First-principles data

Q: What does r2SCAN+U give for columbite FeNb2O6?
A: The electron effective mass along the b axis is 5.0 m_0, the electron effective mass along [001] is 6.3 m_0 and the a-axis electron effective mass is 7.5 m_0.

Task: estimate the r2SCAN+rVV10 result for Zr3Bi2Sb (zirconium bismuth antimonide) [Cmcm, No. 63].
Answer: electric field gradient Vzz at Bi -35.6 ×10²¹ V/m², Bi quadrupolar asymmetry parameter ηQ 0.21, magnitude of CQ(Bi) 363 MHz, highest pure quadrupole resonance frequency of bismuth 60.3 MHz, electric field gradient Vzz at Sb -1.68 ×10²¹ V/m² and Sb quadrupolar asymmetry parameter ηQ 0.42

Q: What does r2SCAN+rVV10 give for AgPdCl3 (silver palladium chloride) [C2/m, No. 12]?
A: The density of states effective mass for electrons is 2.6 m_0, the conduction-band effective DOS at 300 K is 1.1e+20 cm^-3, the energy separation between the two lowest conduction bands is 0.46 eV, the effective hole mass is 2.3 m_0, the valence-band density-of-states effective mass is 5.2 m_0 and the effective density of states for holes at T = 300 K is 3e+20 cm^-3.

Q: What does r²SCAN give for Cd2B2O5 [P-1, No. 2]?
A: The highest infrared-active longitudinal optical mode frequency is 1492 1/cm.

Task: estimate the r2SCAN with HSE06 band edges result for the point defect Ti_Mg in karrooite (MgTi2O5) [Cmcm, No. 63] (in the growth regime where the defect forms most readily) (remark: further charges may be stable).
Answer: formation energy with the Fermi level at midgap -3.06 eV

Q: What does LDA give for YOsH6 (yttrium osmium hydride) [R-3m, No. 166]?
A: The mean atomic volume is 7.8 Å³ per atom.

Task: estimate the HSE12s result for vanadium on the Hf site in HfZr2Cu intermetallic [P4/mmm, No. 123] (1 of 8 replaced).
Answer: DOS near EF (about ±0.4 eV) 0.744 states/eV per atom

Q: What does HSE06 give for C6H4KNO3 [P21/c]?
A: The theoretical Eg^dir is 2.69 eV and the theoretical band gap in the presence of spin-orbit coupling is 2.63 eV.

Task: estimate the SevenNet-0 (machine-learned potential) result for HfTiCrSi2 [Cmmm] (remark: doubtful: it relaxed to a cell whose proportions differ from the given one's by over 8%).
Answer: formation energy -0.69 eV per atom

Q: What does LDA give for Ti4Ir intermetallic [I4/m, No. 87]?
A: The DOS near EF (about ±0.4 eV) is 1.302 states/eV per atom.

Task: estimate the r²SCAN result for Sr3Ca [Pmmm].
Answer: mean net atomic charge of Sr from Bader analysis 0.37 e and mean net atomic charge of Ca from Bader analysis -1.12 e

Task: estimate the r²SCAN result for Sr2RhPdN [P4/mmm].
Answer: bare Drude plasma energy 4.07 eV, smallest principal Drude plasma energy ħω_p 1.42 eV, energy of the lowest plasmon mode 4.69 eV, transparency bandwidth above the plasmon resonance 0.00 eV, αs (opaque sample) 45 % and visible light transmittance of a 10 nm film 34 %

Measurements on AuZn (Pm-3m) find a formation enthalpy of -46.1 kJ/mol (298 K).
Q: What does r²SCAN give for AuZn intermetallic [P213, No. 198]?
A: The formation energy is -0.23 eV per atom.

Task: estimate the r²SCAN result for LuSc3O6 [R-3].
Answer: electron band mass 1.37 m_0

Task: estimate the r2SCAN+rVV10 result for Ba2Ni3 intermetallic [P-3m1, No. 164].
Answer: ρλ along the worst axis 43.5 ×10⁻¹⁶ Ω m² and current spin polarisation P 1 %

Task: estimate the phonons alone in r2SCAN, at 300 K result for LiBa2Cu intermetallic [P63/mmc, No. 194] (remark: relaxed again to a volume 8% larger than its try's).
Answer: electron λ_mfp (300 K, r2SCAN, any SOC correction applied) 8.3 nm and intrinsic (phonon-limited) resistivity ρ at 300 K 63.10 uOhm cm

Task: estimate the r²SCAN result for a (0001)-oriented surface of KZnP (potassium zinc phosphide) [P63/mmc, No. 194] (remark: may be polar).
Answer: specific surface energy 0.93 J m-2

Q: What does r²SCAN give for Li2S2O7 [Pnma, No. 62]?
A: The formation energy is -1.77 eV per atom.

Q: What does r²SCAN give for CdIn4P4S [R3m, No. 160]?
A: The mean atomic volume is 25.7 Å³ per atom.

Q: What does HSE06 give for the point defect F_Se in SiSe2 [I-42d, No. 122]?
A: The charge-state transition level (+1/0) referenced to the VBM is 1.54 eV, the charge-state transition level (+1/0) under the CBM is 1.73 eV, the charge-state transition level (0/-1) referenced to the VBM is 1.99 eV and the charge-state transition level (0/-1) under the CBM is 1.28 eV.

Q: What does r²SCAN give for Zr5SiBi3 [P63/mcm, No. 193]?
A: The shear modulus G is 62.6 GPa, the tensile modulus is 158 GPa, the Poisson ratio (ν) is 0.26, the mass per unit volume is 9.27 g/cm^3, the bulk modulus of elasticity is 109 GPa and the universal anisotropy factor AU is 0.02.

As measured, Co3S4 (Fd-3m) has a formation enthalpy of -347.5 kJ/mol (linnaeite, 298 K).
Q: What does r2SCAN+D3 give for spinel Co3S4?
A: The formation energy is -0.57 eV per atom.

Q: What does r²SCAN give for Ca2Rh4Sn3 [Cmce]?
A: The imaginary dielectric function ε2 (interband only) at 0.5 eV is 86, the imaginary dielectric function ε2 (interband only) at 0.75 eV is 63, the imaginary dielectric function ε2 (interband only) at 1 eV is 43, the imaginary dielectric function ε2 (interband only) at 1.25 eV is 29, the imaginary dielectric function ε2 (interband only) at 1.5 eV is 24 and the imaginary dielectric function ε2 (interband only) at 2 eV is 16.

Q: What does r²SCAN give for NaYB8 (sodium yttrium boride) [Cmmm, No. 65]?
A: The mass per unit volume is 3.24 g/cm^3, the energy above the convex hull of competing phases is 47 meV per atom, the cohesion energy is 5.83 eV per atom and the density of states at the Fermi level is 0.12 per eV per atom.

In experiments on KLiSO4 (II, P63), the size of the birefringence is 0.0006 (at 546.1 nm). In experiments on KLiSO4 (P63), the refractive index is 1.4723 (at 589 nm, in the basal plane, 298 K).
Task: estimate the r²SCAN result for trigonal KLiSO4.
Answer: optical dielectric constant 2.19, ionic contribution to the dielectric constant 2.97, refractive index 1.48, birefringence δ 0.002, sub-bandgap reflectance 0.037 and clamped-ion polarisability 6.66 Å³ per formula unit

Task: estimate the rev-vdW-DF2 result for Au2ZnSnSe3S [Cm, No. 8] (remark: doubtful: it includes the strain energy of another functional's geometry).
Answer: formation energy -0.21 eV per atom

Task: estimate the r²SCAN result for Pb2InTaO6 (lead indium tantalum oxide) [C2/m, No. 12].
Answer: per-atom electron population of the occupied In(5p) states 0.7, mean energy of the filled indium 5p states measured from the valence band edge -4.44 eV, per-atom electron population of the occupied Ta(5d) states 2.3, mean energy of the filled tantalum 5d states measured from the valence band edge -3.94 eV, per-atom electron population of the occupied O(2p) states 4.9 and mean energy of the filled oxygen 2p states measured from the valence band edge -2.41 eV

Task: estimate the PET-OMAD-S (machine-learned potential) result for Zn8S6TeSe [Pm, No. 6].
Answer: mean atomic volume 20.6 Å³ per atom

Experimentally, CaReO4Cl·2H2O (Cmcm) has a volume of 12.69 Å³/atom (85 K, diffraction).
Task: estimate the r²SCAN result for CaReO4Cl·2H2O [Cmcm, No. 63].
Answer: mean atomic volume 12.8 Å³ per atom

Q: What does r²SCAN give for UCoAl4 intermetallic [P-62m, No. 189]?
A: The spectral reflectance R(λ) at 450 nm is 52 %, the spectral reflectance R(λ) at 550 nm is 56 %, the spectral reflectance R(λ) at 633 nm is 59 % and the spectral reflectance R(λ) at 650 nm is 59 %.

Q: What does r²SCAN give for Ag2ZnSiO4 [I-4] (remark: signs depend on the cell's orientation)?
A: The electronic EO coefficient r63^el is 3.90 pm/V, the electronic EO coefficient r41^el is 4.07 pm/V, the electronic EO coefficient r13^el is 0.07 pm/V and the electronic EO coefficient r51^el is 0.07 pm/V.

Task: estimate the r²SCAN result for W2Rh5Pt5 intermetallic [C2/m, No. 12].
Answer: W–Rh nearest-neighbor distance 2.63 Å, Rh–Pt nearest-neighbor distance 2.65 Å and shortest Pt–Pt distance 2.70 Å